With r2SCAN, we obtain for cubic NaBa2BrO6 [Fm-3m] a theoretical electronic band gap of 1.5 eV.
Calculations on Co<sub>4</sub>BaO<sub>8</sub> [R-3] with r2SCAN+U yield a V/N of 12 A^3/atom.
Calculations on the (10-10) facet of sederholmite (NiSe) (film thickness 6.3 Å) with PW91 yield a density of states N(E) averaged over approximately E<sub>F</sub> ± 0.2 eV of 0.825 states/eV per atom.
Calculations on UMn<sub>2</sub>BaO<sub>6</sub> [Fm-3m] with r2SCAN+U yield a mass density of 5.34 g/cm³ and a DOS at the Fermi level of 0.26 per eV per atom.
With r2SCAN, we obtain for AlGaSr [P6<sub>3</sub>/mmc] a photon-energy span of the hyperbolic band of 0.00 eV, a CIELAB chroma of 18, a CIE L* of 67, a color coordinate a* of 18, a b* of -3 and a lowest plasma energy E<sub>p</sub> over electric-field directions of 2.43 eV.
Calculations on Cs<sub>2</sub>O [Pa-3] with PBE yield a V/N of 33 A^3/atom. Experiment gives Cs2O (R-3m) a volume of 33.10 Å³/atom (diffraction).
Calculations on stishovite (SiO<sub>2</sub>) (under 8 GPa) with HSE06@PBE yield a theoretical electronic band gap of 8.0 eV. Experiment gives SiO2 (P42/mnm) at ambient pressure an optical gap of 8.75 eV (single crystal, 290 K, optical absorption threshold).
With GW (G₀W₀@PBE), we obtain for GaSrSiH [P3m1] (+2% (0001) biaxial strain) a theoretical electronic band gap of 0.6 eV.
With r2SCAN+rVV10, we obtain for Pb<sub>2</sub>CsCl<sub>5</sub> [Cmmm] a V/N of 34 A^3/atom. In the lab, Pb2CsCl5 (I4/mcm) shows a volume of 30.19 Å³/atom (223 K, diffraction).
With PBEsol, we obtain for Fe<sub>2</sub>Si [P-3m1] a theoretical electronic band gap of 0.0 eV.
Calculations on AlRu<sub>2</sub>Ce [Fm-3m] with r2SCAN yield a V/N of 17 A^3/atom.
Calculations on elpasolite YNaCs<sub>2</sub>Br<sub>6</sub> [Fm-3m] with r2SCAN yield a mass density of 3.90 g/cm³, an E<sub>compound</sub> − E<sub>competing</sub> phases of -15 meV atom⁻¹ and a cohesive energy of the solid of 3.56 eV/atom. When YNaCs2Br6 (Fm-3m) is measured, the density is 3.9 g/cm³ (Ce-doped).
Calculations on TaZrC<sub>2</sub> [R-3m] with LDA yield a density of states N(E) averaged over approximately E<sub>F</sub> ± 0.2 eV of 0.280 states/eV per atom and an average band velocity magnitude at E<sub>F</sub> of 7.316 10⁵ m/s.
With PET-OMAD-S (machine-learned potential), we obtain for ZnMg<sub>3</sub>Li<sub>4</sub>As<sub>4</sub> [P-43m] a G<sub>Hill</sub> of 34.68 GPa, a polycrystalline Young's modulus (Hill) of 83.25 GPa, a highest zone-center phonon frequency of the computed cell of 391.8 cm⁻¹, an energy relative to the composition-weighted average of LiZnAs and LiMgAs in their F-43m forms of 11.08 meV atom⁻¹, a Poisson's ratio (Hill) of 0.200 and a longitudinal sound speed in the polycrystalline material of 5.195 km s⁻¹.
Calculations on rock-salt SrS with PBE+D3(BJ) yield a V/N of 27 A^3/atom. Experiment gives it a volume of 27.26 Å³/atom (diffraction).
With r2SCAN+rVV10, we obtain for Rb<sub>6</sub>OTe<sub>2</sub> [P-3m1] a net spin moment of 0.0 Bohr magnetons per atom.